First-principles data

Ag2CaS2 in No. 164
functional: r2SCAN
remark: without LO-TO splitting
highest optical phonon frequency at Γ: 259 cm⁻¹

AsCSc3 in No. 63
functional: PBEsol
remark: without LO-TO splitting
highest optical phonon frequency at Γ: 517 cm⁻¹

Sb2SnTe4 in No. 166
functional: r2SCAN+rVV10
remark: without LO-TO splitting
highest optical phonon frequency at Γ: 168 cm⁻¹
experiment: highest zone-centre phonon = 162.4 cm⁻¹ (rhombohedral septuple-layer, single crystal, 300 K, Raman)

CrOS6Y4 in No. 31
functional: r2SCAN
remark: has imaginary modes; without LO-TO splitting
highest optical phonon frequency at Γ: 460 cm⁻¹

Se2TeZn3 in No. 156
functional: SevenNet-0 (machine-learned potential)
remark: without LO-TO splitting
highest optical phonon frequency at Γ: 203 cm⁻¹

LaPdIn2Si in Imm2
functional: MACE-MPA-0 (machine-learned potential)
remark: without LO-TO splitting
highest optical phonon frequency at Γ: 289 cm⁻¹

As2BSc4 in No. 139
functional: PET-OMAD-S (machine-learned potential)
remark: without LO-TO splitting
highest optical phonon frequency at Γ: 644 cm⁻¹

AgCd2InS4 in No. 121, at a pressure of 6 GPa
functional: HSE06
remark: without LO-TO splitting
highest optical phonon frequency at Γ: 348 cm⁻¹

Pd5Ti3 in No. 123, +3% biaxial strain in (001), no Poisson relaxation
functional: MACE-MPA-0 (machine-learned potential)
remark: without LO-TO splitting
highest optical phonon frequency at Γ: 212 cm⁻¹

RbCdSbBr3Cl3 in P1
functional: HSE06
remark: without LO-TO splitting
highest optical phonon frequency at Γ: 227 cm⁻¹

PbS6Si2Sn in No. 149
functional: r2SCAN+rVV10
remark: without LO-TO splitting
highest optical phonon frequency at Γ: 560 cm⁻¹

PdNiSn4 in P4/mmm, at 2 GPa
functional: r2SCAN
remark: without LO-TO splitting
highest optical phonon frequency at Γ: 180 cm⁻¹